First-principles data

Compound	Space group	Case	Functional	Remark	Result	lab value
AmKO4	No. 15	-	r²SCAN	-	formation energy relative to the convex hull 88 meV atom⁻¹; cohesive energy E_c 4.36 eV/atom; ρ 6.18 g/cm3; formation energy with SOC -2.089 eV/atom	-
ZnBiO3	No. 146	electrons in the conduction band	HSE06 with spin–orbit coupling	-	thermopower at room temperature for a doping level of 1e+18 cm⁻³ -486 uV/K; thermopower at room temperature for a doping level of 1e+19 cm⁻³ -290 uV/K; thermopower at room temperature for a doping level of 1e+20 cm⁻³ -119 uV/K; thermopower at room temperature for a doping level of 1e+21 cm⁻³ -31 uV/K	-
Nb2FeMg2O8	No. 15	-	r2SCAN+U shifted to the HSE06 gap	-	computed energy difference ΔE (absorption onset minus band gap) 0.27 eV; direct absorption edge (α = 10 μm⁻¹) 4.14 eV; direct-transition absorption coefficient α(589 nm) 0.00 per μm; limiting efficiency of a 0.5-micrometre-thick solar cell based on the direct absorption spectrum 4.9 %	-
orthorhombic IrGe (001) on a cubic BN (100) substrate	-	-	r2SCAN+rVV10	-	minimum atom–atom distance between film and substrate 1.89 Å; dipole potential step across the interface 0.29 eV	-
PtBi2LiO6	No. 14	-	r²SCAN	-	formation energy per atom -1.20 eV/atom	-
(0 0 1)-oriented Ti4O5 surface	No. 87	top layer Ti4O5, then Ti4O5	r²SCAN	-	surface energy 1.10 J/m2	-
BeHg4Se5	No. 82	mobile holes (h⁺)	HSE06 with spin–orbit coupling	-	maximum power factor per unit relaxation time (PF/τ) at room temperature 6.2 ×10¹⁰ W/(m K² s); maximum power factor per unit relaxation time (PF/τ) at 600 K 22 ×10¹⁰ W/(m K² s); maximum power factor per unit relaxation time (PF/τ) at 900 K 39 ×10¹⁰ W/(m K² s)	-
CdMgS2	No. 12	-	r²SCAN	-	electron effective mass at 2° from the normal to the ab plane 0.24 m_e; m_e* along b 0.32 m_e; electron effective mass at 2° from the a axis 0.46 m_e	-
Ga3MnZr4	No. 25	-	r²SCAN	-	log-log slope of magnetic moment versus volume 1.11; modulus of hydrostatic compression 110 GPa	-
ZnLa2O4	No. 62	-	r²SCAN	-	volume V at room temperature 17.38 Å³/atom; density at room temperature 5.56 g/cm3; static-lattice bulk modulus 92 GPa	-
Pt6MoNb	No. 25	-	r²SCAN	-	elastic constant C44 119 GPa; elastic constant C55 84.7 GPa; elastic constant C66 59.0 GPa	-
CoTa	No. 123	-	SevenNet-l3i5 (machine-learned potential)	doubtful: it relaxed to a cell whose proportions differ from the given one's by over 8%	V/N 14.3 Å³/atom	-
Zn3PdLa2	No. 69	-	r²SCAN	-	zinc 3d occupation number per atom 9.9; Zn 3d-band center vs. E_F (occupied states) -7.39 eV	-
Pb5SrTe6	No. 12	at 1.5 gigapascals	r²SCAN	-	V/N 34.3 Å³/atom	-
Mg3Ni2Cu	Cmmm	-	r²SCAN	-	elastic constant C44 71.0 GPa; elastic constant C55 71.4 GPa; elastic constant C66 5.3 GPa	-
MgCu6OF11	No. 1	-	HSE	-	largest sphere-integrated Cu moment magnitude 0.77 Bohr magnetons	-
Ga4Nb2C5	No. 166	-	r2SCAN, with independent particles	-	film k at 365 nm 1.59; n_film(365 nm) 2.95	-
C9H11NS3	No. 1	-	r2SCAN+D3(BJ)	-	V/N 11.2 Å³/atom	-
PbZr0.25Hf0.75O3/YScO3 heterojunction on a (001) Sr0.5Pb0.5Hf0.5Ti0.5O3 substrate	-	-	a dielectric-dependent hybrid with spin–orbit coupling	-	VBM of PbZr0.25Hf0.75O3 relative to YScO3 0.650 eV; computed energy gap of PbZr0.25Hf0.75O3 2.919 eV; computed energy gap of YScO3 6.457 eV	-
GaWFe2	No. 225	-	r²SCAN	-	magnetic moment per atom 0.00 Bohr magnetons per atom	-
scandium dodecaboride	No. 225	at 4.5 gigapascals	WC	-	V/N 7.5 Å³/atom	ScB12 (Fm-3m) at ambient pressure: volume = 7.80 Å³/atom (diffraction)
iron(II) aluminate	No. 141	at T = 300 K	r2SCAN+U	-	median free path of the heat carriers 55 nm; thermal-conductivity-weighted median phonon group velocity 4.2 km s⁻¹; thermal-conductivity-weighted median phonon lifetime 11 ps	-
C15H13ClN2O2	No. 9	-	r2SCAN+rVV10	-	formation energy relative to the convex hull 256 meV atom⁻¹; cohesive energy E_c 5.06 eV/atom; ρ 1.49 g/cm3	-
Zr2K2O5	No. 52	-	r²SCAN	-	valence-band separation E_v1 − E_v2 0.00 eV	-